| Formula | Space group | Case | Theory | Average volume per atom [Å^3/atom] | experimental value |
|---|---|---|---|---|---|
| InSnS | R-3m | - | r²SCAN+D3(BJ) | 29.2 | - |
| Pa$_2$CoC$_2$ | I4/mmm | - | r²SCAN | 15.4 | - |
| ScMgCu$_4$Al$_2$ | P4/mmm | - | r²SCAN | 14.3 | - |
| manganese(II) iodide | P$\bar{3}$m1 | - | MS2 | 35.3 | - |
| cadmium aluminate | Imma | +4.5% isotropic strain within the (001) plane | HSE06 | 11.0 | - |
| BaSbTe$_3$ | P2$_1$/c | - | r²SCAN | 37.2 | BaSbTe3 (P212121): volume = 35.51 Å³/atom (diffraction) |
| NiCu$_2$H | P4/nmm | - | r²SCAN | 8.8 | - |
| Si$_3$Ni$_2$ | I4/mmm | - | PET-OMat-S (machine-learned potential) | 12.3 | - |
| NaSr5Zn6O12 | Pm | - | r²SCAN | 13.5 | - |
| CsTlCaBr$_6$ | P312 | - | r²SCAN+rVV10 | 40.4 | - |
| C15 ZrCo$_2$ | Fd$\bar{3}$m | -1.6% axial strain in the [001] direction | r²SCAN | 13.3 | unstrained ZrCo2 (Fd-3m): volume = 13.89 Å³/atom (diffraction) |
| V$_2$Ru$_3$Ge$_2$ | R3m | - | r²SCAN | 14.5 | - |
| Pb2Sn2SeSTe2 | Pm | - | PET-MAD-S 1.6 (machine-learned potential) | 31.1 | - |
| MgRh2In | Fm-3m | no spin | r²SCAN | 15.6 | - |
| t-sodium thioantimonate | - | - | rVV10 | 23.3 | volume = 23.39 Å³/atom (diffraction) |
| Ba$_2$MgMoO$_6$ | Fm$\bar{3}$m | - | r²SCAN | 13.3 | - |